Formula & Space group & Case & Theory & Remark & Result & observed \\
\hline
CaTiSiO5 & C2/c & electrons & HSE06 + spin-orbit coupling & - & S (900 K, doping 1e+18 cm⁻³) -816 μV/K; S (900 K, doping 1e+19 cm⁻³) -618 μV/K; S (900 K, doping 1e+20 cm⁻³) -420 μV/K; S (900 K, doping 1e+21 cm⁻³) -227 μV/K & - \\
Ba2Mg4ZnGa3 intermetallic & P-4m2 & - & r²SCAN & - & interband imaginary permittivity ε″ at 3 eV 13; interband imaginary permittivity ε″ at 5 eV 3.6 & - \\
sodium lithium manganese iodide Na3Li3MnI8 & R-3m & - & r²SCAN+U+rVV10 & - & Curie–Weiss temperature -5.9 K & - \\
Zr2Nb3Fe intermetallic & R-3m & - & optB86b-vdW & - & average DOS within approximately ±0.4 eV of the Fermi level 0.946 states/eV per atom & - \\
MnCo5 & Cmmm & - & r²SCAN & - & magnetic moment per atom 2.08 Bohr magnetons per atom & - \\
zinc(II) oxide & P3m1 & - & HSE & - & calculated smallest direct gap 2.48 eV; calculated band gap including spin-orbit coupling 2.45 eV & ZnO (P63mc): band gap 3.37 eV (powder, 10 K, photoluminescence), band gap 3.2 eV (300 K) \\
IS8Si2Tb3 & C2/c & - & r²SCAN & - & Pugh's ductility index (B/G) 2.38; P-wave velocity VP 4.38 km s⁻¹; transverse elastic wave velocity vt 2.27 km s⁻¹; Debye sound velocity vD 2.54 km s⁻¹; Debye temp. 267 K; κph,min 0.62 W/(m K) & - \\
YCuSnS3 & P21/m & - & GGA-PBEsol & - & V/N 20.7 A^3/atom & - \\
cesium silver titanium sulfide Cs2Ag2TiS4 & P4_2/mcm & - & r²SCAN+rVV10 shifted to the HSE06 gap & - & calculated optical absorption onset relative to Eg 0.62 eV; threshold energy for direct absorption of 10 per micrometer 3.43 eV; absorption coefficient at 589 nm from direct transitions 0.00 per μm; photovoltaic efficiency limit of a 0.5 μm film from direct optical transitions 3.7 % & - \\
1L HfS2 in contact with Bi(0001) & - & - & r²SCAN+rVV10 with HSE06 band edges & this method failed a lab check: a barrier's change between two contacts, against spectra & electron injection barrier 0.228 eV; hole injection barrier 1.825 eV & - \\
carborundum & P3m1 & - & r²SCAN & - & n-type DOS effective mass 0.87 m_e; effective density of states in the conduction band at 300 K 2e+19 cm⁻³; energy separation to the next conduction band 1.09 eV; mh* 0.94 m_e; valence-band density-of-states effective mass 2.3 m_e; valence band effective density of states Nv at 300 K 8.6e+19 cm⁻³ & SiC (α, P63mc): hole mass 1 m_e (weighted average) \\
C22H22N4 & P-1 & - & r²SCAN+rVV10 shifted to the HSE06 gap & - & n(0) 1.80; optical permittivity ε_opt 3.24; n(589 nm) 1.85; Δn (long-wavelength limit) 0.354; birefringence Δn at 589 nm 0.403; Abbe number Vd 23 & - \\
nickel(II) pyrovanadate & C2/m & (1 1 0) surface plane, top layer O, then O and Ni, from the bulk band edges & r²SCAN+U & - & VBM depth below vacuum 7.66 eV & - \\
CoGeTe & Pbca & - & r²SCAN shifted to the HSE06 gap & - & index of refraction along a at a wavelength of 589 nm 4.76; index of refraction along b at a wavelength of 589 nm 5.15; refractive index at 589 nm for light polarized along c 5.57 & - \\
copper indium gallium selenide Cu3In2GaSe6 & C2 & Mg_Ga center & r²SCAN with HSE06 band edges & - & trap level Et − Ev (0/−) 0.04 eV; trap depth Ec − Et (0/−) 0.91 eV & - \\
C22H18CoN2O10 & P-1 & - & r²SCAN+rVV10 & - & magnetic moment per atom 0.06 Bohr magnetons per atom & - \\